How well do first-principles methods describe hcp Y (P63/mmc)?

Electron-phonon coupling
- calculated, r2SCAN: 0.713
- calculated, PBEsol: 0.669
- lab: 0.3 (α)

Transverse speed of sound
- calculated, r2SCAN: 2.388 km/s
- calculated, rev-vdW-DF2: 2.23 km/s
- calculated, r2SCAN+D4: 2.55 km/s
- calculated, PBEsol: 2.381 km/s
- calculated, PET-MAD-S 1.6 (machine-learned potential): 2.271 km/s
- calculated, vdW-DF-cx: 2.22 km/s
- calculated, PET-OMat-S (machine-learned potential): 2.026 km/s
- calculated, PBE: 2.397 km/s
- calculated, PET-OMAD-S (machine-learned potential): 2.136 km/s
- calculated, vdW-DF3-opt2: 2.21 km/s
- calculated, r2SCAN+rVV10: 2.55 km/s
- calculated, MS2: 2.61 km/s
- calculated, revTPSS: 2.47 km/s
- calculated, LDA: 2.27 km/s
- lab: 2.52 km/s
- lab: 2.4 km/s
- lab: 2.38 km/s (293 K)

C11
- calculated, PBE0: 89.3 GPa
- calculated, PET-OMAD-S (machine-learned potential): 64.48 GPa
- calculated, revTPSS: 80.8 GPa
- calculated, LDA: 73.9 GPa
- calculated, MS2: 84.9 GPa
- calculated, MEAM (force field): 77.99 GPa
- calculated, HSE06: 86 GPa
- calculated, rVV10: 81.3 GPa
- calculated, BLYP: 71.1 GPa
- calculated, RPBE: 73.8 GPa
- calculated, PET-OMat-S (machine-learned potential): 58.27 GPa
- calculated, PBEsol: 76.91 GPa
- calculated, PBE: 76.66 GPa
- calculated, r2SCAN: 77.82 GPa
- lab: 77.9 GPa

Young's modulus
- calculated, r2SCANh: 76.1 GPa
- calculated, revPBE: 63.3 GPa
- calculated, PBE: 63.94 GPa
- calculated, rVV10: 67.8 GPa
- calculated, PBE0: 79.7 GPa
- calculated, r2SCAN: 69 GPa
- calculated, HSE06: 75 GPa
- calculated, MEAM (force field): 59.16 GPa
- calculated, PBEsol: 66.33 GPa
- calculated, RPBE: 62.5 GPa
- calculated, PBE+D3: 67 GPa
- calculated, LDA: 64 GPa
- calculated, B3LYP: 64.2 GPa
- calculated, MS2: 73.1 GPa
- lab: 63.5 GPa (hcp, 298 K)
- lab: 64.8 GPa (hcp)
- lab: 63 GPa (polycrystal, 298 K)
- lab: 65 GPa

Volume
- calculated, RPBE: 33.98 Å³/atom
- calculated, PBE: 32.82 Å³/atom
- calculated, r2SCAN: 33.49 Å³/atom
- calculated, PBEsol: 31.27 Å³/atom
- calculated, TPSS: 32.37 Å³/atom
- calculated, HSE06+D3: 31.75 Å³/atom
- calculated, PBE0: 33.95 Å³/atom
- calculated, SCAN: 33.24 Å³/atom
- calculated, HSE06: 33.71 Å³/atom
- calculated, SevenNet-0 (machine-learned potential): 32.54 Å³/atom
- calculated, PET-OMat-S (machine-learned potential): 32.85 Å³/atom
- calculated, AM05: 31.62 Å³/atom
- calculated, LDA: 29.93 Å³/atom
- calculated, r2SCANh: 33.99 Å³/atom
- lab: 33.18 Å³/atom (diffraction)
- lab: 33.79 Å³/atom (diffraction)
- lab: 33.01 Å³/atom (diffraction)

Entropy at 300 K
- calculated, PBEsol: 44.47 J/(K mol Y)
- calculated, PET-OMAD-S (machine-learned potential): 44.93 J/(K mol Y)
- lab: 44 J/(mol K) (standard entropy, 298 K)